First-principles data

r²SCAN gives SrBiCuS$_{2}$Se [Cmcm] a ΔH$_{f}$ of -1.02 eV atom⁻¹.

r²SCAN gives Pt$_{4}$Ag$_{5}$ [Cm] a ΔH$_{f}$ of -0.02 eV atom⁻¹.

Experiment gives AgIn5Te8 (P-42m) a formation enthalpy of -507 kJ/mol (at 298 K, by electromotive force measurements). r²SCAN+rVV10 gives AgIn$_{5}$Te$_{8}$ [P-42m] a ΔH$_{f}$ of -0.40 eV atom⁻¹.

HSE predicts that Y$_{3}$ScGa$_{4}$ [Im-3m] (remark: doubtful: it includes the strain energy of another functional's geometry) has a ΔH$_{f}$ of -0.63 eV atom⁻¹.